| Formula | Symmetry | Theory | Result | observed |
|---|---|---|---|---|
| tetragonal CdMgTl<sub>2</sub>F<sub>6</sub> | P4/mmm | hybrid DFT (HSE06) | mean atomic volume 15.8 Å3/atom | - |
| tetragonal AlRbSi | P4/nmm | r2SCAN+rVV10 | crystallographic density D<sub>x</sub> 2.96 g/cc; cohesive energy per atom 3.26 eV per atom; electronic density of states at the Fermi level N(E<sub>F</sub>) 0.155 per eV per atom | - |
| Nowotny–Juza CdLiAs | - | DFT-PBEsol | min. optical phonon freq. at Γ (imag. as negative) 156.4 cm⁻¹ | - |
| Ca4OI6 | P63mc | DFT (r2SCAN) | crystallographic density D<sub>x</sub> 4.42 g/cc; energy relative to competing phases 80 meV atom⁻¹; cohesive energy per atom 3.73 eV per atom | - |
| rock salt SrS | - | DFT-PBEsol | cell length a 5.968 angstrom; crystallographic density D<sub>x</sub> 3.739 g/cc; mean nearest-neighbour distance 2.984 angstrom; minimum first-shell coordination distance d<sub>min</sub> of S 2.984 angstrom; first-shell S bond distance (max.) 2.984 angstrom | a = 6.01 Å (diffraction), density 3.67 g/cm³ (x-ray) |
| orthorhombic PdSrBaH<sub>4</sub> | Pnma | DFT (r2SCAN) | crystallographic density D<sub>x</sub> 5.09 g/cc; energy relative to competing phases 1 meV atom⁻¹; cohesive energy per atom 3.10 eV per atom | - |
| Sr2FeO3F | P4/mmm | r2SCAN+U | E<sub>f</sub> -2.84 eV per atom | - |
| tetragonal VClF<sub>2</sub> | P4<sub>2</sub>/mnm | r2SCAN+U | crystallographic density D<sub>x</sub> 3.44 g/cc | - |